Computed values

Calculations on rhombohedral strontium indium phosphide (SrIn2P2) (R-3m, #166) with hybrid DFT (HSE06) yield a theoretical bandgap of 0.9 eV. Calculations on rhombohedral calcium uranium oxide (Ca3UO6) (R-3, #148) with DD-RSH-CAM with spin-orbit coupling yield a theoretical bandgap of 6.0 eV. With DFT (PBEsol), we obtain for rhombohedral lanthanum gold germanide (LaAuGe2) (R-3m, #166) a theoretical bandgap of 0.0 eV. With DFT-LDA, we obtain for trigonal Pd2In3 intermetallic (P-3m1, #164) (+2.4% biaxial strain in the (0001) plane, other dimensions held) a theoretical bandgap of 0.0 eV. With DFT (r2SCAN), we obtain for Ag2Au7Al2 (Imm2) a theoretical bandgap of 0.0 eV. Calculations on PbCr3(BO3)4 (R32) with hybrid DFT (HSE06) yield a theoretical bandgap of 0.6 eV. With hybrid DFT (HSE06), we obtain for cubic cadmium zinc selenide (Cd3ZnSe4) (P-43m, #215) a theoretical bandgap of 1.7 eV. Calculations on rhombohedral rubidium ytterbium sulfide (RbYbS2) (R-3m, #166) with r²SCAN+rVV10 yield a theoretical bandgap of 0.0 eV. With HSE06@PBE, we obtain for orthorhombic lithium barium strontium phosphide (Li2BaSrP2) (Imm2, #44) a theoretical bandgap of 1.8 eV. Calculations on tetragonal LiTl2SbSe4 (I-4, #82) with hybrid DFT (HSE06) yield a theoretical bandgap of 1.8 eV. Calculations on LiBaSrO6At (F-43m) with DD-PBE0 yield a theoretical bandgap of 2.9 eV. With hybrid DFT (HSE06), we obtain for a disordered solid solution of Ge0.75Pt0.25O2 (P4_2/mnm, #136) a theoretical bandgap of 3.1 eV. With r²SCAN+U, we obtain for Li2CrCl4 (C2/c) a theoretical bandgap of 1.7 eV. Calculations on CuFeRh4O8 (F-43m) with r²SCAN+U yield a theoretical bandgap of 0.6 eV. Calculations on orthorhombic In2Mo3O12 with hybrid DFT (HSE06) yield a theoretical bandgap of 5.5 eV. In the lab, Si0.5Ge0.5 (alloy, amorphous) shows an optical gap of 1.45 eV (film, hydrogenated a-Si,Ge:H, about 50 at.% Ge, glow discharge, Tauc plot). With LC-ωPBE, we obtain for zinc-blende SiGe (F-43m, #216) (+3.6% biaxial strain in the (111) plane) a theoretical bandgap of 5.1 eV. Calculations on SrNpF6 (Fm-3m) with r²SCAN+U yield a theoretical bandgap of 3.0 eV. Calculations on hexagonal Ru2W3C2N3 (P-6m2, #187) (on the lattice of Nb2W3C2N3) with DFT (PBEsol) yield a theoretical bandgap of 0.0 eV. When unstrained Bi2Te3 (rhombohedral tetradymite, R-3m) is measured, the band gap is 0.15 eV (spectroscopy). Calculations on alpha-Bi2Te3 (-3.6% uniaxial strain along [1-100]) with HSE06+D3 yield a theoretical bandgap of 0.9 eV. Calculations on rhombohedral Hf2MnFe3 intermetallic (R-3m, #166) with DFT (r2SCAN) yield a theoretical bandgap of 0.0 eV. Calculations on Ba2CrO4 (I4/mmm) with PBEsol+DMFT yield a theoretical bandgap of 0.0 eV. Calculations on V2GaC MAX phase (+2.4% biaxial strain in the (10-10) plane) with hybrid DFT (HSE06) yield a theoretical bandgap of 0.0 eV. With HSEsol, we obtain for tetragonal Sr2GeO4 (I4/mmm, #139) (+1% biaxial strain in the (001) plane) a theoretical bandgap of 4.3 eV. Calculations on monoclinic Ge5S2SeTe2 (C2/m, #12) with hybrid DFT (HSE06) yield a theoretical bandgap of 0.4 eV. Calculations on orthorhombic Bi5O7Br (Cmce, #64) with hybrid DFT (HSE06) yield a theoretical bandgap of 4.0 eV. With hybrid DFT (HSE06), we obtain for tetragonal Ru5Pt4 intermetallic (I4/mmm, #139) (+3% uniaxial strain along [110], other dimensions held) a theoretical bandgap of 0.0 eV. Calculations on orthorhombic LaIrPd intermetallic (Imma, #74) (+4.5% biaxial strain in the (001) plane, other dimensions held) with r²SCAN+SOC yield a theoretical bandgap of 0.0 eV. Calculations on Zn5Ga2 (Ibam) with DFT (r2SCAN) yield a theoretical bandgap of 0.0 eV. With hybrid DFT (HSE06), we obtain for monoclinic lithium ytterbium iron nitride (LiYb2Fe2N3) (C2/c, #15) a theoretical bandgap of 0.6 eV. Calculations on NiCu (Pm-3m) with hybrid DFT (HSE06) yield a theoretical bandgap of 0.0 eV. With WC, we obtain for monoclinic magnesium cadmium niobium sulfide (MgCdNb2S7) (C2, #5) a theoretical bandgap of 0.2 eV. As measured, NaCuHfS3 (Pnma) has a band gap of 1.5 eV (powder, diffuse reflectance). Calculations on monoclinic sodium copper hafnium sulfide (NaCuHfS3) (P2_1/m, #11) with hybrid DFT (HSE06) yield a theoretical bandgap of 1.3 eV.